Computed values

compound	symmetry	system	theory	remark	result	experiment
Al₆Th₂Tb	P6/mmm	Hᵢ center	DFT (r2SCAN)	4f moments left out	binding energy of a single interstitial H atom 0.39 eV; relaxation volume of one H interstitial 4.1 Å^3; change in total cell magnetisation on addition of one hydrogen atom 0.00 μ_B	-
La5Pt2	C2/c	-	DFT (PBEsol)	-	formation enthalpy -0.67 eV per atom	-
CoIBr	P3m1	double counting: following, kelvin: 600	PBEsol+DMFT at 600 K	-	proportion of states on the magnetic ions at that gap's poorer edge 46 %	-
BP	R3m	-	DFT (r2SCAN)	-	DOS effective mass of electrons mde 1.62 mₑ; lightest principal electron mass 0.24 mₑ; effective electron mass mn* in the direction of largest mass 1.18 mₑ; energy separation to the next conduction band at the CBM 1.12 eV; DOS effective mass md* for holes 0.738 mₑ; smallest principal effective mass of holes 0.358 mₑ	BP (zincblende, F-43m): electron mass 0.67 m_e (300 K)
FeO₂H	P2₁2₁2₁	-	r2SCAN+U	-	ρ_calc 2.70 g cm⁻³; ΔE vs. competing phases 137 meV/atom	FeO2H (α (goethite), Pnma): density 4.269 g/cm³ (298 K, X-ray density)
rocksalt CsF	Fm3̄m	-	DFT (PBEsol)	-	atomic volume 26.4 Å³ per atom	volume 27.11 Å³/atom (diffraction)
rocksalt PbS	-	+2% isotropic strain within the (001) plane	DFT (PBEsol)	-	energy relative to the unstrained structure 9.331 meV/atom; avg. in-plane stress (+ = tension) 2.816 GPa	-
Mg6SiSb2Te	P1	-	DFT (PBE)	-	ρ_calc 3.18 g cm⁻³; ΔE vs. competing phases 42 meV/atom; crystal binding energy relative to isolated atoms 2.51 eV per atom	-
CdBaS₂	R3̄m	at 6 gigapascals	PBE0@PBE	-	computed lowest direct band-gap energy E_dir 3.790 eV	-
SiGe	P6̄m2	+2.4% isotropic strain within the (0001) plane	MS2	-	atomic volume 22.3 Å³ per atom	-
cubic Tl₂SiF₆	Fm3̄m	-	DFT (PBE)	-	ρ_calc 5.58 g cm⁻³; ΔE vs. competing phases -49 meV/atom; crystal binding energy relative to isolated atoms 4.37 eV per atom	density 5.72 g/cm³
HfAg₂S₃	C2/c	-	hybrid DFT (HSE06)	-	computed Eg 1.25 eV	-